LaTe$_3$Y in Pnma by r²SCAN+rVV10 -> bulk modulus 55 GPa
InO$_4$ScZn in Imma by r²SCAN -> bulk modulus 160 GPa
AsHfNb$_2$ in Cmcm by r²SCAN -> bulk modulus 170 GPa
N$_{23}$Ti$_{21}$ in P4/mmm by GGA-PBEsol -> bulk modulus 275 GPa
B$_4$Mn$_2$Mo$_3$Ti in Amm2 by r²SCAN -> bulk modulus 249 GPa
CuHg2GaSeS3 in P1 by PET-OMAD-S (machine-learned potential) -> bulk modulus 65 GPa
PtTi$_5$ in Cmmm by r²SCAN -> bulk modulus 135 GPa
vanadium trioxide in P1 by r²SCAN+U -> bulk modulus 164 GPa; vs expt.: V2O3 (R-3c): bulk modulus = 175 GPa (powder, X-ray diffraction under hydrostatic compression)
Hf2In2N in R-3m by MACE-MPA-0 (machine-learned potential) -> bulk modulus 114 GPa
Ba$_2$Bi$_3$ in Immm by r²SCAN+rVV10 -> bulk modulus 37 GPa
AlBeP$_3$Sn in Imm2 by r²SCAN -> bulk modulus 82 GPa
AlLiNa$_2$P$_2$ in Cmce by r²SCAN -> bulk modulus 44 GPa
Ba3Ga2(HPO3)6 in R-3 by r²SCAN -> bulk modulus 64 GPa
BCSc in P6$_3$/mmc by r²SCAN -> bulk modulus 231 GPa
Au$_3$Pd$_8$ in C2/m by r²SCAN -> bulk modulus 175 GPa
1T-TaS2 in P-3m1 by r²SCAN+rVV10 -> bulk modulus 49 GPa